First-principles data

Crystal & Symmetry & System & Functional & Remark & Result & experiment \\
\hline
MgIn3 & I4/mmm & - & r²SCAN & - & elastic stiffness constant C$_{11}$ 57.7 GPa; elastic stiffness constant C$_{12}$ 37.7 GPa; elastic stiffness constant C$_{13}$ 37.3 GPa; elastic stiffness constant C$_{33}$ 61.1 GPa; elastic stiffness constant C$_{44}$ 9.0 GPa; elastic stiffness constant C$_{66}$ 12.1 GPa & - \\
orthorhombic Bi$_2$SeS$_2$ & No. 71 & holes in the valence band & r2SCAN+SOC & The undoped crystal's own electrons and holes change the coefficient by 10 μV/K or more up to 10¹⁹ per cm³ at 600 K and up to 10²⁰ at 900 K, and the second set's often at heavier doping and lower temperature too. Those values, of which some even have their sign reversed, hang on the gap, and on giving electrons and holes the same relaxation time. r2SCAN usually makes a gap too narrow. HSE06 gives these bands a gap of 0.41 eV & thermoelectric power at 600 K and a carrier density of 1e+18 cm⁻³ 66 μV/K; thermoelectric power at 600 K and a carrier density of 1e+19 cm⁻³ 344 μV/K; thermoelectric power at 600 K and a carrier density of 1e+20 cm⁻³ 210 μV/K; thermoelectric power at 600 K and a carrier density of 1e+21 cm⁻³ 76 μV/K & - \\
FeVP2O8F2 & P-1 & - & PET-OMat-S (machine-learned potential) & - & volume per atom 12.4 Å³/atom & - \\
trigonal Sr-Zr-Ag-Zn compound SrZrAg$_2$Zn$_2$ & No. 164 & - & r2SCAN+SOC & - & E$_f$ -0.21 eV per atom & - \\
tetragonal Cs$_3$SbBr$_6$ & No. 84 & - & r2SCAN+rVV10 & - & B/G ratio 2.01; compressional wave velocity 2.49 km/s; shear wave velocity 1.36 km/s; Debye-averaged speed of sound 1.52 km/s; θ$_{Debye}$ 134 K; glass limit of κ$_{lat}$ 0.26 W m-1 K-1 & - \\
monoclinic C$_6$H$_5$FN$_2$O$_2$ & No. 14 & - & HSE06+D3 & - & lattice parameter a 5.630 Å; lattice constant b 15.50 Å; lattice constant c 7.188 Å; ρ 1.666 g/cm^3; average distance from each atom to its closest neighbor 1.179 Å; lattice angle β of the conventional cell 97.06 degrees & a = 5.657, b = 15.482, c = 7.165 Å (single crystal, 120 K, single-crystal X-ray diffraction, on the paper's own axes) \\
tetragonal Sr-Pt-Cu-Sn compound Sr$_2$PtCu$_3$Sn$_4$ & No. 115 & - & r²SCAN & - & CIELAB lightness L* 78; a* coordinate in CIELAB color space 8; CIE 1976 b* coordinate 10; C*$_{ab}$ 13 & - \\
Cl$_7$In$_3$U & Cm, No. 8 & - & r2SCAN+U shifted to the HSE06 gap & - & RI (long-wavelength limit) 2.00; optical dielectric constant 3.98; refractive index at 589 nm 2.12; optical birefringence (λ → ∞) 0.099; birefringence (λ = 589 nm) 0.141; direct optical absorption onset E$_{onset}$ at 1 μm⁻¹ 2.49 eV & - \\
orthorhombic LaBiAl$_2$O$_6$ (lanthanum bismuth aluminum oxide) & No. 44 & - & r²SCAN & signs depend on the cell's orientation & linear electrooptic coefficient r51 (ionic term) 32.9 pm/V; linear electrooptic coefficient r33 (ionic term) 12.4 pm/V; linear electrooptic coefficient r13 (ionic term) 8.53 pm/V; linear electrooptic coefficient r42 (ionic term) 5.01 pm/V; linear electrooptic coefficient r23 (ionic term) 2.13 pm/V & - \\
orthorhombic C$_{10}$H$_8$N$_2$S$_2$ & No. 20 & - & r²SCAN & - & r2SCAN-calculated gap in the absence of spin-orbit effects 3.71 eV & - \\
V4SnC2P & P-6m2 & - & r²SCAN & - & Drude plasma frequency 2.93 eV; Fermi velocity v$_F$ (rms) 2.68 ×10⁵ m/s; resistivity–mean free path product (ρλ) 17.3 ×10⁻¹⁶ Ω m²; lowest free-carrier plasma energy 2.16 eV; largest intraband plasma frequency 3.25 eV; figure of merit ρλ along the optimal transport axis 14.3 ×10⁻¹⁶ Ω m² & - \\
rhombohedral Pb$_3$Si$_4$Ge$_7$ & No. 160 & constrained to the Sn$_3$Si$_4$Ge$_7$ lattice & r2SCAN+SOC & - & density of states N(E) averaged over approximately E$_F$ ± 0.4 eV 0.141 states/eV per atom & - \\
rhombohedral InGa$_5$B$_2$P$_8$ & No. 160 & constrained to the InGa$_5$B$_2$As$_8$ lattice & PBEsol & - & softest optical mode frequency at q = 0 (negative if unstable) 39.44 cm⁻¹ & - \\
non-crystalline ZrO$_2$ & - & aluminum replacing zirconium, site-mean value, E$_F$ = 0 eV relative to the VBM, reservoirs fcc Al and hexagonal ω-Zr & r²SCAN & the same calculation in HSE06 failed its lab check; a learned potential made the glass & defect formation energy (q = 0) 4.33 eV; defect formation energy (q = -1) 4.71 eV & - \\
Rb2AuBi & Cmcm & - & r2SCAN+rVV10 & - & hole mass along the b-axis 1.3 m₀; m$_h$* (∥ c) 2.5 m₀; effective hole mass parallel to a 2.8 m₀ & - \\
rhombohedral EuNbF$_6$ (europium niobium fluoride) & No. 166 & - & r²SCAN & - & NN Nb–F separation 2.00 Å; NN Eu–F separation 2.38 Å & - \\